Values from experiment

formula, source, unit cell volume
"FeB2Mo2 (Si2U3 type, P4/mbm, 10 atoms per cell)", measured, "105.2 Å³, or 10.52 Å³ per atom"
"MnBi (P63/mmc, Z = 2, diffraction)", measured, "98 Å³, or 24.50 Å³ per atom"
"C12H8O2S (P21, Z = 2, 123 K, diffraction)", measured, "510.2 Å³, or 11.09 Å³ per atom"
"SmMgIn (P-62m, Z = 3, diffraction)", measured, "236.1 Å³, or 26.23 Å³ per atom"
"CePdTl (Fe2P type, P-62m, Z = 3)", measured, "211 Å³, or 23.44 Å³ per atom"
"MgSiO3 (P21/c, Z = 8, diffraction)", measured, "418.4 Å³, or 10.46 Å³ per atom"
"Cs2CrO4 (Pnma, Z = 4, diffraction)", measured, "579.8 Å³, or 20.71 Å³ per atom"
"BiF3 (Fm-3m, 16 atoms per cell, 295 K, diffraction)", measured, "193.4 Å³, or 12.09 Å³ per atom"
"Cd2Ca (MgZn2 type (C14), P63/mmc, 12 atoms per cell)", measured, "298.5 Å³, or 24.88 Å³ per atom"
"Cu13Ge3MoS16 (P-43n, 66 atoms per cell, 293 K, diffraction)", measured, "1190 Å³, or 18.03 Å³ per atom"
"NdPt4Ge12 (filled skutterudite, Im-3, 34 atoms per cell)", measured, "637.7 Å³, or 18.76 Å³ per atom"
"SmTeAs (Pnma, 12 atoms per cell, 293 K, diffraction)", measured, "310.7 Å³, or 25.89 Å³ per atom"